Computed values

| formula | space group | system | method | remark | result | lab value |
|---|---|---|---|---|---|---|
| FeRhPdZn | #216 | - | DFT-r2SCAN | - | DOS near EF (about ±0.4 eV) 0.564 states/eV per atom; spin polarization near EF -62.33 %; maximum spin magnetic moment on a single atom 3.443 μ_B | - |
| MgGaAlGe | #6 | - | DFT-r2SCAN | - | Drude plasma frequency 6.83 eV; Fermi velocity vF (rms) 10.9 ×10⁵ m/s; product of electrical resistivity ρ and carrier mean free path λ 12.3 ×10⁻¹⁶ Ω m²; minimum unscreened plasma frequency 4.55 eV; ωp,max 9.34 eV; product of resistivity and electron mean free path along the most favourable axis 7.44 ×10⁻¹⁶ Ω m² | - |
| KBe2BO3H2 | #155 | on the lattice of KBe2BO3F2 | DFT-r2SCAN | - | computed Eg (direct) 5.509 eV | - |
| Sr8CrSn7O24 | #2 | - | r²SCANh | the magnetic order is undecided | maximum local magnetic moment 1.71 μ_B; spontaneous magnetization 0.05 T; energy of the lowest non-ferromagnetic order relative to the ferromagnetic state 0.0 meV per magnetic atom | - |
| Nb3VS6 | #182 | - | DFT-r2SCAN | - | modulus of elasticity in shear 75.3 GPa; modulus of elasticity 180 GPa; ν 0.19; density 4.87 g/cm^3; bulk modulus 97.1 GPa; Ranganathan–Ostoja-Starzewski anisotropy index 0.06 | - |
| ScRhF6 | R-3 | O on F's site | r²SCAN with HSE06 band edges | - | unpaired electron count at charge +1 2; unpaired electron count at charge 0 1; unpaired electron count at charge -1 0.00 | - |
| holmium oxysulfate (Ho2O2(SO4)) | #15 | at 300 K | DFT-r2SCAN | - | κL ∥ a (within one 100 nm grain) 2.0 W m⁻¹ K⁻¹; intragranular κ_lat along the b axis (grain size 100 nm) 4.2 W m⁻¹ K⁻¹; κL along c in a single 100 nm grain 3.8 W m⁻¹ K⁻¹ | - |
| Sc3IrGa2Al3 | P-62m | - | DFT-r2SCAN | metallic, and in good metals electrons carry most of the heat | electron thermal conductivity ke at room temperature (WF law) 27 W m⁻¹ K⁻¹; B/G 1.40; longitudinal acoustic velocity 6.12 km s⁻¹; shear-wave speed cs 3.70 km s⁻¹; average acoustic velocity 4.09 km s⁻¹; Debye temperature θD 469 K; minimum lattice contribution to the thermal conductivity 1.1 W m⁻¹ K⁻¹ | - |
| Mg5Au4Bi | P4/mmm | - | DFT-r2SCAN | - | ⟨V_Bader⟩(Mg) 6.2 Å^3; ⟨V_Bader⟩(Au) 30.9 Å^3; ⟨V_Bader⟩(Bi) 38.9 Å^3 | - |
| SrPd4Si | #51 | - | DFT-r2SCAN | - | real part of the dielectric constant at a wavelength of 633 nm -4.7; imaginary part of the dielectric function at 633 nm 19 | - |
| ordered Mg0.125Zn0.875O | #8 | CB electrons | HSE06 + SOC | - | S (600 K, doping 1e+18 cm⁻³) -415 μV K⁻¹; S (600 K, doping 1e+19 cm⁻³) -224 μV K⁻¹; S (600 K, doping 1e+20 cm⁻³) -76 μV K⁻¹ | - |
| CaV2O4 | C2221 | - | r²SCAN + SOC | - | orbital moment per V atom (M ∥ c) -0.031 μ_B | - |
| fluorite calcium fluoride | - | -0.5% uniaxial strain along [111] | DFT-HSE06 | - | unit-cell parameter a 5.465 Å; density 3.178 g/cm^3; mean nearest-neighbour (NN) spacing 2.358 Å; minimum distance from Ca to its nearest neighbors 2.358 Å; longest Ca bond length in the first coordination shell 2.369 Å; mean ε_trans 0.164 % | unstrained CaF2 (Fm-3m): a = 5.463 Å; unstrained CaF2 (cubic, Fm-3m): density 3.18 g/cm³ (293 K) |
| CuTc2O8 | #2 | - | r²SCAN+rVV10 | - | first-order pressure coefficient of the electronic gap -41.6 meV/GPa; computed band gap volume deformation potential 0.78 eV; computed aV (lowest direct gap) 0.93 eV; relative change in magnetic moment per unit volumetric strain, (dM/M)/(dV/V) -0.01; bulk modulus 18.8 GPa | - |
| amorphous Si25Te75 | - | - | r²SCAN+rVV10 | a learned potential made the glass; this method failed its lab check; its conductivities tend to be low | thermal conductivity (Allen-Feldman, 300 K) 0.111 W m⁻¹ K⁻¹; α(300 K) 0.103 mm²/s | - |
| magnesium alanate (MgAl2H8) | #164 | CB electrons | HSE06 + SOC | - | S (600 K, doping 1e+18 cm⁻³) -623 μV K⁻¹; S (600 K, doping 1e+19 cm⁻³) -425 μV K⁻¹; S (600 K, doping 1e+20 cm⁻³) -231 μV K⁻¹; S (600 K, doping 1e+21 cm⁻³) -76 μV K⁻¹ | - |
| C15 HfCo2 | - | - | DFT-r2SCAN | - | ΔEf -0.28 eV per atom | formation enthalpy -118.2 kJ/mol (298 K, direct synthesis calorimetry) |
| ErYCu2O4 | #164 | - | DFT-r2SCAN | - | mh (∥ ab) 2.6 m0; hole effective mass along [001] 13 m0 | - |
| ErMoO4F | #14 | point defect Zr_Er | r²SCAN with HSE06 band edges | further charges may be stable | ZPL (h⁺ capture at q = 0) 3.78 eV; Franck–Condon shift for hole capture at charge 0 1.22 eV; average phonon energy ⟨ħω⟩ for hole trapping at a defect of charge 0 79 meV; Huang–Rhys factor S (lower bound, hole capture, q = 0) 15.5; ΔEb (classical, nonradiative hole capture, q = 0) 1.35 eV; vertical emission energy for radiative hole capture by the 0 state 2.57 eV | - |
| Co4CuGa5 | #123 | - | DFT-r2SCAN | - | modulus of elasticity in shear 74.9 GPa; modulus of elasticity 196 GPa; ν 0.31; density 9.00 g/cm^3; bulk modulus 169 GPa; Ranganathan–Ostoja-Starzewski anisotropy index 0.87 | - |
| Fe3Co | P4/nmm | - | DFT-r2SCAN | metallic, and in good metals electrons carry most of the heat | longitudinal acoustic velocity 6.12 km s⁻¹; shear-wave speed cs 3.28 km s⁻¹; average acoustic velocity 3.66 km s⁻¹; Debye temperature θD 483 K; minimum lattice contribution to the thermal conductivity 1.4 W m⁻¹ K⁻¹ | - |
| Pt2Ga3/AlGaSb2(110) | - | - | DFT-r2SCAN | - | interface energy E_int 0.51 J m-2 | - |
| Na2PbPuTe4 | P2/m | - | r²SCAN+rVV10 | - | computed minimum vertical gap between the valence and conduction bands 0.27 eV; computed energy gap including spin-orbit interaction 0.13 eV | - |
| Mg3ZnNi2In3 | #189 | - | MACE-MPA-0 (machine-learned potential) | - | G_VRH 25.48 GPa; aggregate Young's modulus Y (VRH) 67.46 GPa; C11 105.6 GPa; C12 43.27 GPa; C13 52.82 GPa; C33 72.01 GPa | - |